compound  symmetry  theory  result  experiment
KEu₂I₅  P2₁/c  r²SCAN+rVV10  highest phonon frequency 132 cm-1; highest longitudinal phonon frequency at gamma 132 cm-1; mean phonon frequency 74 cm-1; Debye temperature of the mean phonon frequency 142 K; widest phonon gap 0 cm-1; zero point energy 13.7 meV/atom  -
iridarsenite (IrAs₂)  -  r²SCAN  highest phonon frequency 318 cm-1; mean phonon frequency 201 cm-1; Debye temperature of the mean phonon frequency 385 K; widest phonon gap 0 cm-1; zero point energy 37.3 meV/atom; isochoric specific heat at 298 K 0.201 J/(g K)  -
ZrTiN  Pmmn  r²SCAN  highest phonon frequency 626 cm-1; mean phonon frequency 315 cm-1; Debye temperature of the mean phonon frequency 603 K; widest phonon gap 90 cm-1; zero point energy 58.5 meV/atom; isochoric specific heat at 298 K 0.394 J/(g K)  -
Mg2SeS  R-3m  r²SCAN  highest phonon frequency 374 cm-1; highest longitudinal phonon frequency at gamma 367 cm-1; mean phonon frequency 195 cm-1; Debye temperature of the mean phonon frequency 374 K; widest phonon gap 0 cm-1; zero point energy 36.3 meV/atom  -
Y3O4Br  Cmcm  r²SCAN  highest phonon frequency 644 cm-1; highest longitudinal phonon frequency at gamma 628 cm-1; mean phonon frequency 291 cm-1; Debye temperature of the mean phonon frequency 558 K; widest phonon gap 0 cm-1; zero point energy 54.1 meV/atom  -
MgVO₃  Cmcm  r²SCAN+U  highest phonon frequency 1071 cm-1; highest longitudinal phonon frequency at gamma 1071 cm-1; mean phonon frequency 415 cm-1; Debye temperature of the mean phonon frequency 797 K; widest phonon gap 232 cm-1; zero point energy 77.3 meV/atom  -
RbBe₂(BO₃)F₂  R3̄c  r²SCAN  highest phonon frequency 1414 cm-1; highest longitudinal phonon frequency at gamma 1398 cm-1; mean phonon frequency 521 cm-1; Debye temperature of the mean phonon frequency 1000 K; widest phonon gap 243 cm-1; zero point energy 97.0 meV/atom  -
perovskite NdRhO₃  -  r²SCAN  highest phonon frequency 628 cm-1; highest longitudinal phonon frequency at gamma 628 cm-1; mean phonon frequency 332 cm-1; Debye temperature of the mean phonon frequency 638 K; widest phonon gap 0 cm-1; zero point energy 61.8 meV/atom  -
PdP3O9  P-1  r²SCAN  highest phonon frequency 1275 cm-1; highest longitudinal phonon frequency at gamma 1265 cm-1; mean phonon frequency 530 cm-1; Debye temperature of the mean phonon frequency 1016 K; widest phonon gap 134 cm-1; zero point energy 98.5 meV/atom  -
LuBi₂O₄I  P4/mmm  r²SCAN  highest phonon frequency 578 cm-1; mean phonon frequency 245 cm-1; Debye temperature of the mean phonon frequency 469 K; widest phonon gap 0 cm-1; zero point energy 45.5 meV/atom; isochoric specific heat at 298 K 0.219 J/(g K)  -
B2 CsCl  -  r²SCAN+rVV10  highest phonon frequency 166 cm-1; highest longitudinal phonon frequency at gamma 166 cm-1; mean phonon frequency 89 cm-1; Debye temperature of the mean phonon frequency 170 K; widest phonon gap 7 cm-1; zero point energy 16.5 meV/atom  zone-centre LO phonon = 160 cm⁻¹ (CsCl type), Debye temperature = 166 K
Ni₂ZrSb  P6₃/mmc  r²SCAN  highest phonon frequency 239 cm-1; mean phonon frequency 156 cm-1; Debye temperature of the mean phonon frequency 299 K; widest phonon gap 16 cm-1; zero point energy 29.0 meV/atom; isochoric specific heat at 298 K 0.287 J/(g K)  -
Ag2CdI4  I-42m  r²SCAN+rVV10  highest phonon frequency 153 cm-1; highest longitudinal phonon frequency at gamma 153 cm-1; mean phonon frequency 80 cm-1; Debye temperature of the mean phonon frequency 153 K; widest phonon gap 21 cm-1; zero point energy 14.9 meV/atom  -
Rb₄In₂S₅  P1̄  r²SCAN+rVV10  highest phonon frequency 367 cm-1; highest longitudinal phonon frequency at gamma 367 cm-1; mean phonon frequency 140 cm-1; Debye temperature of the mean phonon frequency 269 K; widest phonon gap 55 cm-1; zero point energy 26.1 meV/atom  -
BaY₂NiO₅  Immm  r²SCAN+U  highest phonon frequency 796 cm-1; highest longitudinal phonon frequency at gamma 796 cm-1; mean phonon frequency 286 cm-1; Debye temperature of the mean phonon frequency 549 K; widest phonon gap 139 cm-1; zero point energy 53.2 meV/atom  Debye temperature = 390 K (calorimetric, low-temperature specific heat)
stibivanite (VSb₂O₅)  C2/c  r²SCAN+U  highest phonon frequency 1034 cm-1; highest longitudinal phonon frequency at gamma 1020 cm-1; mean phonon frequency 353 cm-1; Debye temperature of the mean phonon frequency 676 K; widest phonon gap 257 cm-1; zero point energy 65.6 meV/atom  -